At the PET-OMat-S (machine-learned potential) level, ScAuO2 (R-3m) shows a volume of 14.2 A^3/atom.
According to r²SCAN, InS (Pnnm) has a volume of 24.9 A^3/atom. As measured, it has a volume of 23.29 Å³/atom (diffraction).
At the SevenNet-l3i5 (machine-learned potential) level, ScZrTaO6 (P42nm) shows a volume of 12.5 A^3/atom.
According to r²SCAN, Sr<sub>2</sub>CuTaS<sub>5</sub> (Cmc2<sub>1</sub>) has a volume of 21.7 A^3/atom.